The first ionization energy of Fr is 393 kJ/mol.

Kr's first ionization energy is 1351 kJ/mol.